DD-r²SCANH with spin-orbit coupling predicts that Ba3(BO3)As [P63/mmc, hexagonal] has a calculated band gap of 2.89 eV. HSE06 predicts that strontium pernitride [C2/c, monoclinic] has a calculated band gap of 0.00 eV. HSE06 gives Cu2Te2O5Br2 [P-4, tetragonal] a calculated band gap of 2.81 eV. PBEsol gives FeCo7 [Cmmm, orthorhombic] a calculated band gap of 0.00 eV. r2SCAN gives CaSbO3 [C2/m, monoclinic] (in the unit cell of SrSbO3) a calculated band gap of 1.55 eV. r²SCAN0 predicts that nickelous sulfate [Cmcm, orthorhombic] has a calculated band gap of 6.94 eV. In experiments on K2ZnSn2Se6 (tetragonal), the band gap is 1.71 eV. CAM-B3LYP predicts that K2ZnSn2Se6 [P4/ncc, tetragonal] (structure relaxed with r2SCAN+rVV10) has a calculated band gap of 5.12 eV. r2SCAN gives Hf2Zr4Ga3C3 [C2/c, monoclinic] a calculated band gap of 0.00 eV. HSE06 predicts that Tl3AgMn2Br9 [P-3m1] has a calculated band gap of 0.00 eV. HSE06 predicts that TlPa3O8 [P-3m1, trigonal] has a calculated band gap of 3.40 eV. HISS gives MgHg4S4Se [R3m, rhombohedral] ((0001) biaxial strain, ε = +0.8%) a calculated band gap of 1.18 eV. In the lab, Sr2CdGe2OS6 (P-421m) shows a band gap of 3.62 eV (optical). DD-r²SCANH with spin-orbit coupling predicts that melilite-type Sr2CdGe2OS6 (r2SCAN-optimized structure) has a calculated band gap of 4.41 eV. rev-vdW-DF2 predicts that IBr3 [P-1, triclinic] (external pressure of 2 GPa) has a calculated band gap of 0.64 eV. HSE06 gives SrWN3 [P1, triclinic] a calculated band gap of 1.99 eV. r²SCAN+U predicts that NpPu2F11 [Ibam, orthorhombic] has a calculated band gap of 0.00 eV. r2SCAN gives AlGeF5 [P212121] a calculated band gap of 5.84 eV.